r2SCAN gives ZnMnRuO₆ in P4₂nm a Néel temperature of 313 K, a T_MFA of 455 K, a paramagnetic Curie temperature θp of -331 K, a magnon bandwidth of 156 meV and a maximum magnon velocity of 29 km/s.

r2SCAN gives Sr₂Zn₆In in P-3m1 a single-crystal elastic constant C11 of 68.6 GPa, a single-crystal elastic constant C12 of 42.0 GPa, a single-crystal elastic constant C13 of 37.2 GPa, a single-crystal elastic constant C33 of 85.0 GPa, a single-crystal elastic constant C44 of 29.0 GPa and a single-crystal elastic constant C14 of 14.9 GPa.

DD-RSH-CAM predicts that a Mg atom occupying an Al lattice site in theta-Al₂O₃ (Wyckoff site 4i, x = 0.34, y = 0, z = 0.18) (remark: further charges may be stable) has an acceptor level (−/0) above Ev of 2.32 eV and an acceptor level (−/0) below Ec of 6.37 eV. Measurements on Al2O3 (phase not stated) find a defect level above the valence band of 0.7 eV (for Mg, acceptor, Al site, hole emission energy, thermal annealing kinetics) and a defect level above the valence band of 0.7 eV (for Mg, acceptor on Al site, hole release energy).

r2SCAN predicts that KAlO2 in Pbca (-0.8% biaxial strain in the (001) plane) has an average volume per atom of 14 Å^3/atom. When unstrained KAlO2 (Pbca) is measured, the volume is 14.35 Å³/atom (diffraction).